Calculated properties

When BaTi4(PO4)6 (R-3) is calculated with r²SCAN, the constant-volume heat capacity (Cv, 50 K) is 80 J/(mol K), the constant-volume heat capacity (Cv, 100 K) is 220 J/(mol K), the constant-volume heat capacity (Cv, 200 K) is 434 J/(mol K), the constant-volume heat capacity (Cv, 298 K) is 564 J/(mol K), the constant-volume heat capacity (Cv, 600 K) is 752 J/(mol K) and the constant-volume heat capacity (Cv, 1000 K) is 822 J/(mol K).
When monoclinic InSbS₄ (P2/m) is calculated with r2SCAN+rVV10, the constant-volume heat capacity (Cv, 50 K) is 33.0 J/(mol K), the constant-volume heat capacity (Cv, 100 K) is 77.4 J/(mol K), the constant-volume heat capacity (Cv, 200 K) is 122.4 J/(mol K), the constant-volume heat capacity (Cv, 298 K) is 136.2 J/(mol K), the constant-volume heat capacity (Cv, 600 K) is 146.4 J/(mol K) and the constant-volume heat capacity (Cv, 1000 K) is 148.2 J/(mol K).
When hexagonal Mg₃(BO₃)(OH)₃ (P6₃/m) is calculated with r²SCAN, the constant-volume heat capacity (Cv, 50 K) is 9 J/(mol K), the constant-volume heat capacity (Cv, 100 K) is 55 J/(mol K), the constant-volume heat capacity (Cv, 200 K) is 144 J/(mol K), the constant-volume heat capacity (Cv, 298 K) is 198 J/(mol K), the constant-volume heat capacity (Cv, 600 K) is 263 J/(mol K) and the constant-volume heat capacity (Cv, 1000 K) is 287 J/(mol K).
We ran r²SCAN on orthorhombic Ta₂Pd₃S₈ (Pbam) and found that its constant-volume heat capacity (Cv, 50 K) is 60 J/(mol K), its constant-volume heat capacity (Cv, 100 K) is 147 J/(mol K), its constant-volume heat capacity (Cv, 200 K) is 250 J/(mol K), its constant-volume heat capacity (Cv, 298 K) is 286 J/(mol K), its constant-volume heat capacity (Cv, 600 K) is 315 J/(mol K) and its constant-volume heat capacity (Cv, 1000 K) is 321 J/(mol K).
When B1 CsF is calculated with r²SCAN, the constant-volume heat capacity (Cv, 50 K) is 26.4 J/(mol K), the constant-volume heat capacity (Cv, 100 K) is 40.4 J/(mol K), the constant-volume heat capacity (Cv, 200 K) is 47.0 J/(mol K), the constant-volume heat capacity (Cv, 298 K) is 48.6 J/(mol K), the constant-volume heat capacity (Cv, 600 K) is 49.6 J/(mol K) and the constant-volume heat capacity (Cv, 1000 K) is 49.8 J/(mol K). In experiments on CsF (Fm-3m), the heat capacity is 50.7 J/(mol K) (298 K).
We ran r²SCAN on tetragonal CuInGeS₄ (I-4) and found that its constant-volume heat capacity (Cv, 50 K) is 47.6 J/(mol K), its constant-volume heat capacity (Cv, 100 K) is 92.4 J/(mol K), its constant-volume heat capacity (Cv, 200 K) is 140.0 J/(mol K), its constant-volume heat capacity (Cv, 298 K) is 156.8 J/(mol K), its constant-volume heat capacity (Cv, 600 K) is 170.1 J/(mol K) and its constant-volume heat capacity (Cv, 1000 K) is 172.9 J/(mol K).
When kappa-Ga₂O₃ is calculated with r²SCAN, the constant-volume heat capacity (Cv, 50 K) is 10.5 J/(mol K), the constant-volume heat capacity (Cv, 100 K) is 34.0 J/(mol K), the constant-volume heat capacity (Cv, 200 K) is 71.0 J/(mol K), the constant-volume heat capacity (Cv, 298 K) is 92.0 J/(mol K), the constant-volume heat capacity (Cv, 600 K) is 114.5 J/(mol K) and the constant-volume heat capacity (Cv, 1000 K) is 120.5 J/(mol K). As measured, Ga2O3 (C2/m) has a heat capacity of 92.1 J/(mol K) (298.15 K, evaluated compilation).
When monoclinic Co(BF₄)₂ (C2/c) is calculated with r2SCAN+U+rVV10, the constant-volume heat capacity (Cv, 50 K) is 45 J/(mol K), the constant-volume heat capacity (Cv, 100 K) is 90 J/(mol K), the constant-volume heat capacity (Cv, 200 K) is 150 J/(mol K), the constant-volume heat capacity (Cv, 298 K) is 187 J/(mol K), the constant-volume heat capacity (Cv, 600 K) is 240 J/(mol K) and the constant-volume heat capacity (Cv, 1000 K) is 261 J/(mol K).
We ran r²SCAN on rhombohedral MgAl₁₀O₁₆ (R3m) and found that its constant-volume heat capacity (Cv, 50 K) is 14 J/(mol K), its constant-volume heat capacity (Cv, 100 K) is 86 J/(mol K), its constant-volume heat capacity (Cv, 200 K) is 289 J/(mol K), its constant-volume heat capacity (Cv, 298 K) is 429 J/(mol K), its constant-volume heat capacity (Cv, 600 K) is 594 J/(mol K) and its constant-volume heat capacity (Cv, 1000 K) is 643 J/(mol K).
We ran r²SCAN on La5Nb2O12 (C2/m) and found that its constant-volume heat capacity (Cv, 50 K) is 68 J/(mol K), its constant-volume heat capacity (Cv, 100 K) is 179 J/(mol K), its constant-volume heat capacity (Cv, 200 K) is 325 J/(mol K), its constant-volume heat capacity (Cv, 298 K) is 390 J/(mol K), its constant-volume heat capacity (Cv, 600 K) is 450 J/(mol K) and its constant-volume heat capacity (Cv, 1000 K) is 466 J/(mol K).
When triclinic ZnCo(PO₄)(OH) (P-1) is calculated with r2SCAN+U, the constant-volume heat capacity (Cv, 50 K) is 23.4 J/(mol K), the constant-volume heat capacity (Cv, 100 K) is 61.2 J/(mol K), the constant-volume heat capacity (Cv, 200 K) is 113.4 J/(mol K), the constant-volume heat capacity (Cv, 298 K) is 144.9 J/(mol K), the constant-volume heat capacity (Cv, 600 K) is 189.0 J/(mol K) and the constant-volume heat capacity (Cv, 1000 K) is 206.1 J/(mol K).
When La3AlO (Pm-3m) is calculated with r2SCAN+rVV10, the constant-volume heat capacity (Cv, 50 K) is 47.5 J/(mol K), the constant-volume heat capacity (Cv, 100 K) is 83.0 J/(mol K), the constant-volume heat capacity (Cv, 200 K) is 108.5 J/(mol K), the constant-volume heat capacity (Cv, 298 K) is 116.5 J/(mol K), the constant-volume heat capacity (Cv, 600 K) is 122.5 J/(mol K) and the constant-volume heat capacity (Cv, 1000 K) is 124.0 J/(mol K).
We ran r2SCAN+rVV10 on Cs3In2Cl9 (R-3c) and found that its constant-volume heat capacity (Cv, 50 K) is 161 J/(mol K), its constant-volume heat capacity (Cv, 100 K) is 256 J/(mol K), its constant-volume heat capacity (Cv, 200 K) is 318 J/(mol K), its constant-volume heat capacity (Cv, 298 K) is 333 J/(mol K), its constant-volume heat capacity (Cv, 600 K) is 346 J/(mol K) and its constant-volume heat capacity (Cv, 1000 K) is 347 J/(mol K).
We ran r2SCAN+U on CoSn(BO3)2 (R-3) and found that its constant-volume heat capacity (Cv, 50 K) is 14 J/(mol K), its constant-volume heat capacity (Cv, 100 K) is 53 J/(mol K), its constant-volume heat capacity (Cv, 200 K) is 116 J/(mol K), its constant-volume heat capacity (Cv, 298 K) is 155 J/(mol K), its constant-volume heat capacity (Cv, 600 K) is 210 J/(mol K) and its constant-volume heat capacity (Cv, 1000 K) is 233 J/(mol K).
We ran r²SCAN on monoclinic YP₃O₉ (Cc) and found that its constant-volume heat capacity (Cv, 50 K) is 39 J/(mol K), its constant-volume heat capacity (Cv, 100 K) is 88 J/(mol K), its constant-volume heat capacity (Cv, 200 K) is 159 J/(mol K), its constant-volume heat capacity (Cv, 298 K) is 204 J/(mol K), its constant-volume heat capacity (Cv, 600 K) is 274 J/(mol K) and its constant-volume heat capacity (Cv, 1000 K) is 303 J/(mol K).
When YScGe2O7 (C2) is calculated with r²SCAN, the constant-volume heat capacity (Cv, 50 K) is 30 J/(mol K), the constant-volume heat capacity (Cv, 100 K) is 84 J/(mol K), the constant-volume heat capacity (Cv, 200 K) is 160 J/(mol K), the constant-volume heat capacity (Cv, 298 K) is 201 J/(mol K), the constant-volume heat capacity (Cv, 600 K) is 250 J/(mol K) and the constant-volume heat capacity (Cv, 1000 K) is 265 J/(mol K).